DFT results

compound, space group, method, remark, ratio of bulk to shear moduli (K/G), speed of longitudinal sound waves [km s⁻¹], transverse sound velocity [km s⁻¹], Debye-averaged speed of sound [km s⁻¹], ΘD [K], minimum lattice thermal conductivity κ_min [W m⁻¹ K⁻¹], experiment
Y3Ag4AlS8, C2/m, r²SCAN+rVV10, -, 3.00, 4.16, 2.00, 2.24, 244, 0.60, -
Fe3Ir, P4/mmm, r²SCAN, "metallic, and in good metals electrons carry most of the heat", 2.10, 5.52, 2.98, 3.32, 424, 1.2, -
double perovskite strontium copper tungstate, -, r²SCAN, -, 2.38, 5.64, 2.93, 3.28, 422, 1.2, "Debye temperature = 361 K (polycrystal, calorimetric, T^3 term of the heat capacity below 10 K)"
barium metavanadate, P-31m, r²SCAN, -, 3.25, 5.53, 2.59, 2.91, 363, 1.0, -
SrPdAuAs2, P4/nmm, r²SCAN, "metallic, and in good metals electrons carry most of the heat", 3.36, 3.81, 1.76, 1.98, 214, 0.54, -
Ni3Pd2, R-3m, r²SCAN, "metallic, and in good metals electrons carry most of the heat", 2.37, 5.34, 2.77, 3.10, 397, 1.1, -
Pt2TiAl, Pmmm, r²SCAN, "metallic, and in good metals electrons carry most of the heat", 2.58, 4.89, 2.47, 2.77, 335, 0.90, -
MgZr4Zn5, P4/mmm, r²SCAN, "metallic, and in good metals electrons carry most of the heat", 2.50, 4.78, 2.44, 2.73, 310, 0.78, -
SrAu2F8, I-4, r²SCAN, -, 3.12, 2.50, 1.19, 1.33, 160, 0.44, -
Y3Mg3PtCuAg, P-6, r²SCAN, "metallic, and in good metals electrons carry most of the heat", 2.98, 4.08, 1.96, 2.21, 234, 0.57, -
MgNb2Ir3Sb3, Cc, r²SCAN, -, 2.25, 4.94, 2.61, 2.92, 320, 0.77, -
GaAlS3, Cc, r²SCAN, -, 1.41, 4.95, 2.99, 3.30, 351, 0.78, -
TiAuZn6, P4/mmm, r²SCAN, "metallic, and in good metals electrons carry most of the heat", 2.42, 4.44, 2.29, 2.57, 312, 0.84, -
Co4Al, I4/m, r²SCAN, "metallic, and in good metals electrons carry most of the heat", 2.59, 6.01, 3.04, 3.40, 451, 1.3, -
Zr2Ge, I4/mmm, r²SCAN, "metallic, and in good metals electrons carry most of the heat", 1.96, 5.44, 3.00, 3.34, 366, 0.86, -
Fe5P6TeO24, P1, r²SCAN+U, -, 2.81, 6.78, 3.33, 3.74, 482, 1.4, -
HfCuAl, Imma, r²SCAN, "metallic, and in good metals electrons carry most of the heat", 1.60, 5.15, 3.00, 3.33, 395, 0.99, -
Ba3Si2As4, C2/c, r²SCAN+rVV10, -, 1.68, 4.07, 2.34, 2.60, 249, 0.50, -
C20H20Cl2N4PtS4, P-1, r²SCAN+rVV10, -, 2.88, 2.99, 1.45, 1.63, 215, 0.64, -
Sc2InN, Cmcm, r²SCAN, "metallic, and in good metals electrons carry most of the heat", 1.42, 6.19, 3.73, 4.12, 479, 1.2, -
TaPt3Zn2, P4/mmm, r²SCAN, "metallic, and in good metals electrons carry most of the heat", 2.48, 4.41, 2.26, 2.53, 307, 0.82, -
nickel tellurite, Pnma, r²SCAN+U, -, 1.72, 5.53, 3.16, 3.51, 460, 1.3, -
CaZnMnF6, P-31c, r²SCAN+U, -, 2.66, 5.75, 2.88, 3.23, 409, 1.2, -
Mg2RhZn3, R-3m, r²SCAN, "metallic, and in good metals electrons carry most of the heat", 1.84, 5.33, 2.99, 3.33, 397, 1.0, -
Sc4Cu2AuZn, R-3m, r²SCAN, "metallic, and in good metals electrons carry most of the heat", 2.18, 4.86, 2.59, 2.89, 329, 0.81, -
YIr2CuB, P4/mmm, r²SCAN, "metallic, and in good metals electrons carry most of the heat", 3.16, 4.73, 2.23, 2.51, 306, 0.86, -
YSn3S6, P21/m, r²SCAN, "metallic, and in good metals electrons carry most of the heat", 2.28, 3.52, 1.85, 2.07, 213, 0.48, -
In4As3Se, I-42m, r²SCAN+rVV10, "metallic, and in good metals electrons carry most of the heat", 4.49, 3.50, 1.45, 1.64, 158, 0.37, -
CaMg14FeO16, Pmmm, r²SCAN+U, -, 1.33, 9.35, 5.73, 6.32, 883, 2.5, -
Ni3Cu4, I4/mmm, r²SCAN, "metallic, and in good metals electrons carry most of the heat", 2.54, 5.54, 2.81, 3.15, 422, 1.3, -
Ti4NbIn5, P4/mmm, r²SCAN, "metallic, and in good metals electrons carry most of the heat", 1.64, 4.94, 2.87, 3.18, 353, 0.83, -
YInSe3, R3m, r²SCAN+rVV10, -, 2.26, 3.38, 1.78, 1.99, 193, 0.41, -